With GGA-PBEsol, we obtain for antifluorite potassium hexachloroplatinate(IV) an E$_{form}$ of -1.28 eV atom⁻¹. Experiment gives it a formation enthalpy of -1259 kJ/mol (298 K).
With HSE, we obtain for NaCl-type calcium selenide (pressurized to 3 GPa) a calculated lowest direct bandgap of 3.998 eV. Measurements on CaSe (NaCl type, Fm-3m) at ambient pressure find a smallest direct gap of 4.9 eV (single crystal, 2 K, direct gap at X point).
Calculations on fluorite-type Ga$_{2}$Pt [Fm$\bar{3}$m] (biaxially strained by +2% in the (110) plane, cell otherwise fixed) with LDA (remark: doubtful) yield a total energy per atom referenced to zero strain of 11.88 meV per atom.
With HSE, we obtain for ZnMnCaP$_{2}$ [P3m1] a calculated VBM–CBM gap of 1.28 eV.
Calculations on MnMoF6 [R-3] with r²SCAN yield a net magnetic moment μ of 0.00 μ_B/atom.
With GGA-PBEsol, we obtain for GaSb (gallium antimonide) (pressurized to 2 GPa) a shear modulus (VRH average) of 32.55 GPa, an E$_{VRH}$ of 83.02 GPa, an elastic modulus C$_{11}$ of 91.43 GPa, an elastic modulus C$_{12}$ of 46.62 GPa and an elastic modulus C$_{44}$ of 41.82 GPa. Experimentally, GaSb (F-43m) at ambient pressure has a shear modulus of 34.2 GPa (isotropic average of measured elastic constants), a C11 of 88.4 GPa (at 298 K, from ultrasonic wave velocities) and a C12 of 40.37 GPa. Experimentally, GaSb (ZnS type, F-43m) at ambient pressure has a C44 of 43.2 GPa (single crystal, adiabatic). Experimentally, GaSb (sphalerite, F-43m) at ambient pressure has a Young's modulus of 76 GPa.
Calculations on CuLaSi [P6$_{3}$/mmc] with r²SCAN+rVV10 yield a principal component of the electric field gradient at the copper nucleus of 9.51 10²¹ V/m², a η$_{Q}$(Cu) of 0.00, a ⁶³Cu nuclear quadrupole resonance frequency of 25.29 MHz and a ⁶³Cu quadrupole coupling constant of 50.58 MHz.
Calculations on LiH$_{2}$AsO$_{4}$ (lithium dihydrogen arsenate) [Fdd2] (compare: mixture) with GGA-PBEsol yield a V$_{0}$ (PBEsol) of 10.68 Å^3/atom and an E$_{f}$ (PBEsol) of -1.414 eV atom⁻¹. Experiment gives LiH2AsO4 (Pna21) a volume of 11.31 Å³/atom (diffraction).
Calculations on Mg2CdAs2 [P3m1] with r²SCAN+rVV10 yield a conduction-band density of states effective mass of 0.82 m_e, a minimum directional electron effective mass of 0.21 m_e, a maximum directional electron effective mass of 0.23 m_e, an energy of the next band above the CBM at the same k-point, relative to the CBM of 1.34 eV, a DOS effective mass m$_{d}$* for holes of 1.06 m_e and a minimum eigenvalue of the hole effective-mass tensor of 0.18 m_e.
Calculations on Rb$_{2}$NO$_{2}$Cl [Cm] with HSE06+D3 yield a calculated VBM–CBM gap of 4.67 eV.
Calculations on TaCaO$_{3}$ [I4/mcm] with SevenNet-l3i5 (machine-learned potential) yield a volume of 12.6 Å^3/atom.
With phonons alone in r²SCAN, at 300 K, we obtain for InPt$_{2}$Sb [P$\bar{3}$m1] a r2SCAN electron mean free path at 300 K of 9.6 nm.